{"formula": "Na2Ca2C3O9 (Amm2, Z = 2, 293 K, diffraction)", "source": "measured", "unit cell volume [Å³]": 392}
{"formula": "KVAsO5 (Pna21, 64 atoms per cell, 150 K, diffraction)", "source": "measured", "unit cell volume [Å³]": 916}
{"formula": "MgAlBO4 (Pnma, 28 atoms per cell, diffraction)", "source": "measured", "unit cell volume [Å³]": 243}
{"formula": "Th3N4 (hR7, R-3m, hexagonal axes, Z = 3)", "source": "measured", "unit cell volume [Å³]": 355}